[DFT-PBEsol] monoclinic Al8As12GaIn3 in #8: volume per atom = 24.1 A^3/atom
[hybrid DFT (HSE06)] CuAu-ordered CuInS2 in P-4m2, -1% uniaxial strain along [110]: volume per atom = 21.4 A^3/atom [experiment: unstrained CuInS2 (I-42d): volume 21.04 Å³/atom (diffraction)]
[DFT (r2SCAN)] tetragonal ScZnZr4 in #123: volume per atom = 22.1 A^3/atom
[DFT-PBEsol] cubic CaO4Y2 in #227: volume per atom = 15.5 A^3/atom